Simulation summary

Within r²SCAN with HSE06's shift, a-ZnO–GeO2–WO3–In2O3 (42.9 mol% ZnO, 31.4 mol% GeO2, 20.9 mol% WO3, 4.7 mol% In2O3) (remark: a learned potential made the glass) is found to have a theoretical Tauc gap of 3.91 eV and a refractive index at 633 nm of 1.928.
Within r²SCAN+U, CrVWO6 [P-31c] is found to have an electron effective mass of 2.80 m_e.
Within r²SCAN+rVV10, αII-VO(PO4) (T/K = 600) is found to have a cubic forces at classical thermal displacements percent of harmonic of 19, a four phonon percent of heat carrying phonons scattering of 21 and a tunnelling percent of conductivity of 12.
KAgSc2Br8 [P2/m] was studied in r²SCAN+rVV10 shifted to the HSE06 gap, where its refractive index at long wavelengths equals 1.95, its electronic permittivity equals 3.82, its refractive index at 589 nm equals 2.03, its birefringence at long wavelengths equals 0.147, its birefringence at 589 nm equals 0.182 and its Abbe number equals 17.
Within vdW-DF2, 1T-WS2 [P-3m1] is found to have a bulk modulus of 45 GPa. When WS2 (P63/mmc) is measured, the bulk modulus is 61 GPa.
The (1 0 0) surface of orthorhombic MgSiN2 [Pna21, #33] was studied in r²SCAN, where its surface semilocal electron affinity equals 0.92 eV and its surface semilocal ionisation energy equals 5.68 eV.
Within HSE06, FeCu4S4 [I-42m] is found to have a largest spin moment on one atom of 3.524 μB.
orthorhombic Y4GeTe3 [Cmmm, #65] was studied in r²SCAN+rVV10, where its field gradient Vzz (Ge) equals 0.84 ×10²¹ V/m², its field gradient's asymmetry (Ge) equals 0.25, its quadrupole coupling size (Ge) equals 4.00 MHz and its highest NQR line (Ge) equals 0.663 MHz.
HfZrCN [R3m] was studied in r²SCAN, where its permittivity at 633 nm (ε1) equals -2.4 and its permittivity at 633 nm (ε2) equals 3.6.
Within r²SCAN, trigonal SrPtGeO6 [P-31c, #163] is found to have an energy above hull of 89 meV/atom, a cohesive energy of 4.68 eV/atom, a density of 6.15 g/cm³ and a formation energy with spin-orbit coupling of -1.537 eV/atom.
Within r²SCAN, the (0001) surface of 4H-Ge [P63/mmc, #194] (outermost layer Ge, subsurface Ge, pattern: 2 of 2 that end so, from the bulk band edges) is found to have a surface ionization energy of 4.78 eV. Measurements on Ge (phase not stated) find a surface ionisation energy of 4.8 eV (photothreshold).
The (1 0 7) surface of tetragonal TlBaAg2Te4 [I4mm, #107] was studied in r²SCAN, where its surface energy equals 0.32 J/m2.
Dy-211 (BaDy2CuO5) was studied in r²SCAN (remark: 4f levels left out), where its energy above hull equals 0.0 meV/atom, its density equals 8.21 g/cm³ and its net moment without 4f moments equals 0.00 μB per formula unit.
rhombohedral CdIn2SiO6 [R3, #146] ((0001) in-plane biaxial strain of +0.75%) was studied in r²SCAN, where its lowest optical phonon at the zone centre (negative if imaginary) equals 101.2 cm⁻¹, its mean electronic relative permittivity equals 4.241, its long-wavelength refractive index (mean over directions) equals 2.059 and its birefringence (extraordinary less ordinary index) equals -0.066.
The (0 0 1) surface of monoclinic IrPTe [P21/c, #14] (slab thickness = 9.1 Å) was studied in N12-SX, where its surface ionization energy equals 4.71 eV.
tetragonal Sc2HfPt9 [P4/mmm, #123] was studied in r²SCAN, where its resistivity times mean free path along worst axis equals 15.8 ×10⁻¹⁶ Ω m².
Within r²SCAN, the (11-20) surface of rhombohedral KO3Br [R3m, #160] (slab thickness = 8.9 Å) is found to have a surface ionization energy of 6.87 eV.
rhombohedral Sc4PdGaAl2 [R-3m, #166] was studied in r²SCAN, where its unscreened plasma energy of free electrons equals 3.36 eV, its least unscreened plasma energy over polarisations equals 3.07 eV, its lowest plasmon equals 13.87 eV, its sunlight absorbed by an opaque piece equals 47 %, its daylight through a 10 nm film equals 27 % and its width of hyperbolic range equals 0.00 eV.
Within r²SCAN+rVV10, NdTeCl [P4/nmm] is found to have a vibrational free energy (50 K) of 24 meV/atom, a vibrational free energy (100 K) of 19 meV/atom, a vibrational free energy (200 K) of -5 meV/atom, a vibrational free energy (298 K) of -40 meV/atom, a vibrational free energy (600 K) of -192 meV/atom and a vibrational free energy (1000 K) of -452 meV/atom.
Ir3RuO8 [Immm] was studied in PBEsol, where its density of states within about 0.4 eV of the Fermi level equals 0.465 states/eV per atom, its shear modulus (Hill average) equals 105.5 GPa, its Young's modulus (Hill average) equals 282.9 GPa, its energy of mixing from RuO2 and IrO2 in the P42/mnm structure equals -8.946 meV/atom, its Poisson's ratio (Hill average) equals 0.341 and its longitudinal speed of sound in a polycrystal equals 6.402 km/s.
Within r²SCAN+U+rVV10, beta-TiBr3 is found to have a rms displacement along one axis at 0 K (Ti) of 0.050 Å and a rms displacement along one axis at 0 K (Br) of 0.052 Å.
Within r²SCAN, orthorhombic Y3Ag4Zn2 [Amm2, #38] is found to have a states at the Fermi level of 0.68 per eV per atom.
tetragonal ordered In0.8Ga0.2As [I-4, #82] was studied in rev-vdW-DF2 (remark: without LO-TO splitting), where its highest zone-center phonon equals 230 cm-1. Experimentally, In0.8Ga0.2As (alloy, F-43m) has a highest zone-centre phonon of 250 cm⁻¹ (far-infrared reflectivity).
monoclinic Y6Bi2AsTe3 [C2/m, #12] was studied in r²SCAN+rVV10, where its elastic constant (C44) equals 70.5 GPa, its elastic constant (C55) equals 31.4 GPa, its elastic constant (C66) equals 28.3 GPa, its elastic constant (C15) equals 15.0 GPa, its elastic constant (C25) equals -8.4 GPa and its elastic constant (C35) equals -6.4 GPa.